Calculated properties

When cubic ScCu3Ba4O9 (Pm-3n) is calculated with r2SCAN, the barium 5p occupation number per atom is 5.9, the occupied Ba 5p band center relative to the Fermi level is -11.23 eV, the copper 3d occupation number per atom is 9.2, the occupied Cu 3d band center relative to the Fermi level is -3.07 eV, the scandium 3d occupation number per atom is 1.3 and the occupied Sc 3d band center relative to the Fermi level is -3.24 eV.
We ran r2SCAN on U2O2Te (I4/mmm) (remark: One compound that might be among its lowest competing phases, U17O31 (from the Materials Project, space group Cm, with 48 atoms in its primitive cell), went uncalculated, so the energy above the hull may be too low) and found that its formation energy relative to the convex hull is 0.0 meV atom⁻¹.